Computed values

At the r2SCAN meta-GGA level, Zr5Ga2Sn2 (space group Cmce) shows a hull distance of 92 meV atom⁻¹, an energy of cohesion of 5.13 eV/atom, a Fermi-level density of states of 0.69 per eV per atom, a bare electronic specific heat coefficient γ of 14.67 mJ/(mol K²), a ρ_calc of 7.07 g/cm3 and a formation enthalpy with spin-orbit coupling of -0.615 eV/atom.
At the r2SCAN meta-GGA level, Zr3Fe8Ga (space group No. 156) shows a hull distance of 75 meV atom⁻¹, an energy of cohesion of 4.92 eV/atom, a Fermi-level density of states of 0.58 per eV per atom, a bare electronic specific heat coefficient γ of 16.4 mJ/(mol K²) and a ρ_calc of 7.60 g/cm3.
At the r2SCAN meta-GGA level, Au2SnSb (space group No. 123) shows a hull distance of 30 meV atom⁻¹, an energy of cohesion of 3.22 eV/atom, a Fermi-level density of states of 0.44 per eV per atom, a bare electronic specific heat coefficient γ of 4.12 mJ/(mol K²), a ρ_calc of 11.4 g/cm3 and a formation enthalpy with spin-orbit coupling of -0.056 eV/atom.
According to r2SCAN meta-GGA, ScNi5Zn7 (space group No. 44) has a hull distance of 23 meV atom⁻¹, an energy of cohesion of 3.17 eV/atom, a Fermi-level density of states of 0.45 per eV per atom, a bare electronic specific heat coefficient γ of 13.8 mJ/(mol K²) and a ρ_calc of 7.77 g/cm3.
At the r²SCAN+rVV10 level, CoNbSe4 (space group Pmn21) shows a hull distance of 10 meV atom⁻¹, an energy of cohesion of 4.44 eV/atom, a Fermi-level density of states of 0.19 per eV per atom, a bare electronic specific heat coefficient γ of 2.64 mJ/(mol K²) and a ρ_calc of 6.25 g/cm3.
According to r2SCAN meta-GGA, BaSrAg2O4 (space group No. 139) has a hull distance of 17 meV atom⁻¹, an energy of cohesion of 4.24 eV/atom, a Fermi-level density of states of 0.15 per eV per atom, a bare electronic specific heat coefficient γ of 2.72 mJ/(mol K²) and a ρ_calc of 6.61 g/cm3.
At the r2SCAN meta-GGA level, GdRh2Si2 (space group I4/mmm) shows a hull distance of 0.0 meV atom⁻¹, an energy of cohesion of 6.02 eV/atom, a Fermi-level density of states of 0.25 per eV per atom, a bare electronic specific heat coefficient γ of 2.90 mJ/(mol K²) and a ρ_calc of 8.48 g/cm3. Measurements on it find a Sommerfeld coefficient of 4 mJ/(mol K²) (roughly, in the antiferromagnetic phase, below 5 K, from the heat capacity, on a single crystal).
According to r2SCAN meta-GGA, LiMgZnF6 (space group No. 102) has a hull distance of 43 meV atom⁻¹, an energy of cohesion of 3.92 eV/atom, a Fermi-level density of states of 0.70 per eV per atom, a bare electronic specific heat coefficient γ of 14.94 mJ/(mol K²) and a ρ_calc of 3.65 g/cm3.
According to r2SCAN meta-GGA, Nb2RhPt (space group No. 123) has a hull distance of 0.0 meV atom⁻¹, an energy of cohesion of 6.61 eV/atom, a Fermi-level density of states of 0.71 per eV per atom, a bare electronic specific heat coefficient γ of 6.72 mJ/(mol K²), a ρ_calc of 12.65 g/cm3 and a formation enthalpy with spin-orbit coupling of -0.608 eV/atom.
At the r2SCAN meta-GGA level, Nb2VSn (space group Ama2) shows a hull distance of 33 meV atom⁻¹, an energy of cohesion of 5.37 eV/atom, a Fermi-level density of states of 0.93 per eV per atom, a bare electronic specific heat coefficient γ of 8.80 mJ/(mol K²), a ρ_calc of 8.31 g/cm3 and a formation enthalpy with spin-orbit coupling of -0.167 eV/atom.
According to r2SCAN meta-GGA, Ti4WIr3 (space group No. 123) has a hull distance of 74 meV atom⁻¹, an energy of cohesion of 6.73 eV/atom, a Fermi-level density of states of 0.79 per eV per atom, a bare electronic specific heat coefficient γ of 14.96 mJ/(mol K²), a ρ_calc of 13.08 g/cm3 and a formation enthalpy with spin-orbit coupling of -0.716 eV/atom.
At the r2SCAN meta-GGA level, HfIrPtCu (space group No. 47) shows a hull distance of 9 meV atom⁻¹, an energy of cohesion of 6.56 eV/atom, a Fermi-level density of states of 0.18 per eV per atom, a bare electronic specific heat coefficient γ of 1.72 mJ/(mol K²), a ρ_calc of 17.29 g/cm3 and a formation enthalpy with spin-orbit coupling of -0.787 eV/atom.
At the r2SCAN meta-GGA level, HfZrAs2 (space group P-6m2) shows a hull distance of 0.0 meV atom⁻¹, an energy of cohesion of 5.69 eV/atom, a Fermi-level density of states of 0.31 per eV per atom, a bare electronic specific heat coefficient γ of 2.96 mJ/(mol K²), a ρ_calc of 8.65 g/cm3 and a formation enthalpy with spin-orbit coupling of -1.244 eV/atom.
According to r2SCAN meta-GGA, Ca3Mg4Cu2 (space group No. 12) has a hull distance of 117 meV atom⁻¹, an energy of cohesion of 2.33 eV/atom, a Fermi-level density of states of 0.61 per eV per atom, a bare electronic specific heat coefficient γ of 12.96 mJ/(mol K²) and a ρ_calc of 2.47 g/cm3.
At the r²SCAN+rVV10 level, La2ScZrSb4 (space group No. 10) shows a hull distance of 34 meV atom⁻¹, an energy of cohesion of 4.95 eV/atom, a Fermi-level density of states of 0.31 per eV per atom, a bare electronic specific heat coefficient γ of 5.84 mJ/(mol K²), a ρ_calc of 6.37 g/cm3 and a formation enthalpy with spin-orbit coupling of -1.222 eV/atom.
At the r2SCAN meta-GGA level, Mg6ZnBi (space group No. 38) shows a hull distance of 125 meV atom⁻¹, an energy of cohesion of 1.76 eV/atom, a Fermi-level density of states of 0.40 per eV per atom, a bare electronic specific heat coefficient γ of 7.60 mJ/(mol K²), a ρ_calc of 3.91 g/cm3 and a formation enthalpy with spin-orbit coupling of 0.002 eV/atom.